Computed values

crystal & symmetry & case & theory & remark & result & expt. \\
\hline
Ca2Al2Hf2O9 & Pbcn & Mg on Al's site & r2SCAN with HSE06 band edges & - & acceptor ionization energy (0/-) 1.55 eV; (0/-) acceptor level below the conduction band 5.30 eV & - \\
RbN3 (112) (I4/mcm)/InP (100) (F-43m) & - & - & r2SCAN+rVV10 with HSE06 band edges & - & ΔE_v (RbN3 relative to InP) -2.27 eV; ΔE_c (RbN3 relative to InP) 1.91 eV & - \\
ScCuPb & F-43m & - & DFT (PBEsol) & without LO-TO splitting & ω_max(Γ) 215 cm⁻¹ & - \\
Bi2RuO6 & P42/mnm & - & r2SCAN+DMFT at 600 K, paramagnetic, with an assumed rate for phonons & - & DMFT resistivity at 600 K 222 uOhm cm; thermoelectric power calculated within DMFT at 600 K 6.1 uV/K & - \\
Ca2Zn3Al & Cm & - & DFT (r2SCAN) & - & shear elastic modulus 33.2 GPa; elastic modulus (E) 82.0 GPa; Poisson's ratio ν 0.23; mass per unit volume 3.97 g/cm³; bulk modulus of elasticity 50.9 GPa; universal anisotropy index A^U 0.39 & - \\
GaAl(BO3)2 & R-3 & (01-12) surface, ending in half a plane of O over half a plane of B2O2, half a plane of O and GaAl, from the bulk band edges & DFT (r2SCAN) & - & E_vac − E_VBM 8.85 eV & - \\
CdAlAsSe & R3m & Se antisite on the As site, in the growth that favours it most & r2SCAN+rVV10 with HSE06 band edges & - & defect formation energy with E_F halfway between the VBM and CBM 0.25 eV & - \\
Si (001)–CaSi interface, with N segregation & - & - & r2SCAN with HSE06 band edges & this method failed its lab check & electron barrier height 0.45 eV; hole barrier height 0.67 eV & - \\
GdBiOSe2 & P4/nmm & - & r2SCAN+rVV10 & - & shortest Gd–O distance 2.30 angstrom; shortest Bi–Se distance 2.64 angstrom & - \\
bixbyite In2O3 & Ia-3 & C on O's site next to Si on In's site & DFT (r2SCAN) & C_O–Si_In(+5) has rearranged away from the named sites; C_O–Si_In(+5) may not be converged & metastable (6+/5+) transition level above the valence band -0.40 eV & - \\
Nb2Cr3Mn & R-3m & - & DFT (r2SCAN) & - & Nb 4d electron count per atom (filled states) 4.2; occupied Nb 4d band centre relative to E_F -2.21 eV; Cr 3d electron count per atom (filled states) 5.2; occupied Cr 3d band centre relative to E_F -2.00 eV; Mn 3d electron count per atom (filled states) 5.7; occupied Mn 3d band centre relative to E_F -2.41 eV & - \\
Y2Ni7 & R-3m & - & DFT (r2SCAN) & the magnetic order is undecided & maximum local magnetic moment 0.48 μB; magnetization 0.16 T; abs(P(E_F)) 41 %; energy gain of the FM state over the most stable alternative spin configuration 2 meV per magnetic atom & ordered moment = 0.06 μB (polycrystal, for Ni, 4 K, SQUID magnetisation at 50 kOe), saturation moment per atom = 0.06244 μB (3-layer polytype, polycrystal, 5 K, magnetisation to 9 T) \\
BaLaB12 & Fm-3m & - & DFT (r2SCAN) & - & interband part of Im ε(ω) at a photon energy of 3 eV 6.5; interband part of Im ε(ω) at a photon energy of 5 eV 7.1 & - \\
Sc4HfRu & P4/mmm & - & hybrid DFT (HSE06) & - & density of states within about 0.2 eV of the Fermi energy 0.570 states/eV per atom; Voigt–Reuss–Hill shear modulus 49.14 GPa; Young's modulus E in the Hill approximation 122.4 GPa; stiffness matrix element C11 187.4 GPa; stiffness matrix element C12 21.21 GPa; stiffness matrix element C13 51.71 GPa & - \\
delta-NaAsSe2 & - & - & revTPSS & - & cell volume per atom 26.7 Å^3/atom & volume = 26.13 Å³/atom (diffraction) \\
rhombohedral lanthanum oxide fluoride & R-3m & at 600 K & DFT (r2SCAN) & - & frequency ω at which the normalized cumulative κ_L of 100 nm grains reaches 50% 88 cm⁻¹; frequency ω at which the normalized cumulative κ_L of 100 nm grains reaches 90% 224 cm⁻¹ & - \\